## Zr2BiKO6 in No. 146
PBEsol results
volume per atom: 14 A^3/atom

## IrY5 in No. 12
r²SCAN results
volume per atom: 29 A^3/atom

## RuNiCoTa in No. 47
r²SCAN results
volume per atom: 13 A^3/atom

## 3R-molybdenum diselenide in No. 160, -1.6% [0001] uniaxial strain
PET-MAD-S 1.6+D3(BJ) (machine-learned potential) results
volume per atom: 20 A^3/atom

## SnGeP2 in I-42d
PBEsol results
volume per atom: 22 A^3/atom

## AlSi3C3N in No. 160
r2SCAN+rVV10 results
volume per atom: 10 A^3/atom

## Al2In3Zr3 in No. 189
HSE06 results
volume per atom: 21 A^3/atom

## ZnMgBa2N in No. 123
HSE06 results
volume per atom: 28 A^3/atom

## Zr8CN2 in No. 12
r²SCAN results
volume per atom: 18 A^3/atom

## hexagonal-diamond Ge in P63/mmc, +1.6% biaxial strain in the (0001) plane
MS-PBEl results
volume per atom: 24 A^3/atom
measured: unstrained Ge (Fd-3m): volume 22.64 Å³/atom (298 K, diffraction)

## CeTl2P2S7 in No. 14
PBE results
volume per atom: 28 A^3/atom
measured: volume 25.06 Å³/atom (175 K, diffraction)

## Zr0.05Ti0.95O2 in No. 61, randomly mixed alloy
r²SCAN results
volume per atom: 11 A^3/atom